Simulation summary

Hole-type charge carriers in Bi$_2$WO$_4$(TeO$_3$)$_2$ (C2/c) was studied in r2SCAN+SOC, where its maximum S²σ/τ at room temperature equals 5.7 ×10¹⁰ W/(m K² s), its maximum S²σ/τ at 600 K equals 11 ×10¹⁰ W/(m K² s) and its maximum S²σ/τ at 900 K equals 13 ×10¹⁰ W/(m K² s).

Al(111) on Sr-ended SrSnO3(010) (orthorhombic perovskite structure) was studied in r2SCAN+rVV10, where its metal–substrate distance equals 2.36 angstrom.

Within DFT (r2SCAN), Zn$_2$SeS (P$\bar{4}$m2) is found to have a mass density of 4.76 g/cm3, an energy above the lowest-energy combination of other phases of 10 meV per atom and a cohesive energy per atom of 3.01 eV atom⁻¹.

Li$_3$RhO$_4$ (Cmmm) (biaxially strained by +2% in the (010) plane, cell otherwise fixed) was studied in revPBE0, where its calculated energy gap equals 3.03 eV.

Within r2SCAN+rVV10, PtS$_2$ (platinum disulfide) (P$\bar{3}$m1) is found to have a largest principal value of the r2SCAN BTE lattice thermal conductivity tensor at room temperature of 126.77 W/(m K).

the trigonal BaMg$_2$P$_2$(10$\bar{1}$1)/tetragonal CdZnTe$_2$(100) [zincblende (110)] heterojunction was studied in r2SCAN+rVV10 with HSE06 band edges, where its valence-band edge of BaMg$_2$P$_2$ above that of CdZnTe$_2$ equals -0.639 eV and its conduction-band edge of BaMg$_2$P$_2$ above that of CdZnTe$_2$ equals -0.412 eV.

Within DFT (r2SCAN), Sn$_5$As$_4$S (I4/mmm) is found to have a g(E$_F$) of 0.39 per eV per atom.

Neutral V$_\text{O}$ in Li$_2$MgZrO$_4$ (I$\bar{4}$m2) was studied in hybrid DFT (HSE06), where its ΔM$_{tot}$ per vacancy equals 0.00 μ_B.

Within DFT (r2SCAN), CaSc$_2$Zn$_6$ (P6/mmm) is found to have a g(E$_F$) of 0.51 per eV per atom.

Within DFT (r2SCAN), Rb$_4$Mg$_3$H$_{10}$ (Cmce) is found to have a closest Mg–H contact distance of 1.89 angstrom and a closest Rb–H contact distance of 2.86 angstrom.

Within r2SCAN+rVV10, Ni$_5$AlTe$_2$ (I4/mmm) is found to have a V$_{zz}$(Al) of -0.39 ×10²¹ V/m², an EFG asymmetry (Al) of 0.00, an absolute value of the nuclear quadrupole coupling constant of aluminum of 1.39 MHz, a highest zero-field quadrupole resonance frequency of the Al nuclei of 0.417 MHz, a V$_{zz}$(Te) of -13.3 ×10²¹ V/m² and an EFG asymmetry (Te) of 0.00.

Hf$_2$Mn$_3$Si$_4$ (P2$_1$/c) was studied in DFT (r2SCAN), where its maximum sphere-projected spin moment equals 2.96 μ_B and its E(best non-AM order) − E(best AM order) equals -67 meV per magnetic atom.

Within DFT (r2SCAN), MgHgCdS3 (Imm2) is found to have an electron band mass of 0.17 mₑ.

Al$_\text{Mg}$ in zinc-blende magnesium selenide (F$\bar{4}$3m) was studied in r2SCAN+rVV10 with HSE06 band edges (remark: further charges may be stable), where its N$_{unpaired}$ (q = +1) equals 0.00 and its N$_{unpaired}$ (q = 0) equals 1.

P$_\text{i}$ in scheelite-type dysprosium niobate was studied in r2SCAN, against HSE06's band edges (remark: 4f levels left out), where its donor level below the CBM equals 1.71 eV, its acceptor CTL w.r.t. VBM equals 3.75 eV and its min(E$_T$ − E$_V$, E$_C$ − E$_T$) for the deepest defect level equals 2.25 eV.

A (001)-oriented surface of NpAsSe (P2$_1$/m) (terminated by Se over Np) was studied in DFT (r2SCAN), where its local magnetic moment of the topmost Np atoms equals 3.71 μ_B.

Within DFT (r2SCAN), Ba$_2$Ga$_2$Sn$_3$ (C2/m) is found to have a spectral reflectance R(λ) at 450 nm of 54 %, a spectral reflectance R(λ) at 550 nm of 57 %, a spectral reflectance R(λ) at 633 nm of 53 % and a spectral reflectance R(λ) at 650 nm of 52 %.

La$_3$SnGe (Fmmm) was studied in DFT (r2SCAN), where its La 5d partial density of states at the Fermi level per eV per La atom equals 0.28, its La 4f partial density of states at the Fermi level per eV per La atom equals 0.038, its Sn 5s partial density of states at the Fermi level per eV per Sn atom equals 0.005, its Sn 5p partial density of states at the Fermi level per eV per Sn atom equals 0.075, its Ge 4s partial density of states at the Fermi level per eV per Ge atom equals 0.004 and its Ge 4p partial density of states at the Fermi level per eV per Ge atom equals 0.12.

MgCoGaO4 (P4122) was studied in r2SCAN+U, where its absolute value of the nuclear quadrupole coupling constant of cobalt equals 6.98 MHz, its highest zero-field quadrupole resonance frequency of the Co nuclei equals 1.41 MHz, its V$_{zz}$(Ga) equals -2.41 ×10²¹ V/m², its EFG asymmetry (Ga) equals 0.89, its absolute value of the nuclear quadrupole coupling constant of gallium equals 9.97 MHz and its highest zero-field quadrupole resonance frequency of the Ga nuclei equals 5.60 MHz.

Within DFT-PBEsol, Ga$_3$Al$_2$P$_4$Sb (Imm2) (ε$_{biax}$ = +1.5% in the (001) plane) (remark: doubtful) is found to have a directionally averaged hole effective mass (harmonic mean) of 0.240 mₑ.

Within r2SCAN+SOC, Ge$_2$SeS (P2$_1$/m) (remark: The undoped crystal's own electrons and holes change the coefficient by 10 μV/K or more up to 10¹⁸ per cm³ at 900 K, and the second set's often at heavier doping and lower temperature too. Those values hang on the gap, and on giving electrons and holes the same relaxation time. r2SCAN usually makes a gap too narrow. HSE06 gives these bands a gap of 1.52 eV) is found to have an undoped thermopower S at 600 K with relaxation time inversely proportional to the DOS of -307 μV/K and an undoped thermopower S at 900 K with relaxation time inversely proportional to the DOS of -246 μV/K.

Ba$_2$CuSn$_2$F$_{14}$ (C2/c) was studied in r2SCAN+U, where its hull distance equals 65 meV per atom, its mass density equals 4.83 g/cm3 and its formation energy with SOC equals -3.080 eV atom⁻¹.

Ca$_3$Bi$_2$O (Cmcm) was studied in r2SCAN+rVV10, where its wavelength of the reflectance dip equals 460 nm and its reflectance at the dip minimum equals 25 %.

Within r2SCAN shifted to the HSE06 gap, La(SeO$_4$)F (C2/m) is found to have a direct absorption onset at α = 1 μm⁻¹ of 6.86 eV, a calculated blueshift of the absorption onset from the bandgap of 0.44 eV, a direct absorption onset at α = 10 μm⁻¹ of 7.35 eV, a direct absorption coefficient at 589 nm of 0.00 per μm and a theoretical maximum power conversion efficiency of a 0.5 μm thick solar cell from direct absorption of 0.0 %.

Cr$_2$Te$_3$ (chromium(III) telluride) (P$\bar{3}$1c) was studied in DFT (r2SCAN), where its average net Bader charge per Cr atom equals 0.99 e and its average net Bader charge per Te atom equals -0.66 e.

Within r2SCAN+rVV10, P-62m Pd2Si(10-10) on Pm-3m ScPt(110) is found to have an ideal work of separation (W$_{sep}$) of 2.79 J m⁻², a minimum distance across the interface d$_{min}$ of 2.47 angstrom and a contact potential across the interface of 1.03 eV.

Sm$_3$SbO$_3$ (C2/m) (temp. 600 K) was studied in DFT (r2SCAN), where its single-grain lattice thermal conductivity κ$_l$ (a axis, 100 nm grain) equals 1.0 W/(m K), its grain-interior phonon thermal conductivity parallel to b at 100 nm grain size equals 1.7 W/(m K) and its lattice thermal conductivity along the c axis within a single 100 nm grain equals 0.95 W/(m K).

Ni$_3$Si (trinickel silicide) (I4/mmm) was studied in DFT (r2SCAN), where its shortest Ni–Ni bond length equals 2.43 angstrom and its closest Ni–Si contact distance equals 2.43 angstrom.

beta-bismuth tantalate was studied in WC, where its cell volume per atom equals 13.4 Å³/atom. In the lab, BiTaO4 (Pnna) shows a volume of 13.72 Å³/atom (diffraction).

Sc$_2$Zr$_5$O$_{13}$ (R3) was studied in DFT (r2SCAN), where its powder d$_{eff}$ equals 0.26 pm/V, its maximum SHG coefficient d for parallel pump and harmonic polarizations equals 0.39 pm/V and its Miller's delta equals 0.005 pm/V.

Within r2SCAN shifted to the HSE06 gap, Sr$_2$Cu$_2$HfS$_5$ (C2/m) is found to have a refractive index at 589 nm in a direction 10° from the a axis of 2.60, a n$_b$(589 nm) of 2.84 and a refractive index at 589 nm approximately along c* of 2.87.

Within DFT (r2SCAN), Hf2ZnC (R-3m) is found to have a L* of 70, an a* of 7, a b* value of -1 and a colour coordinate C* (CIELAB) of 7.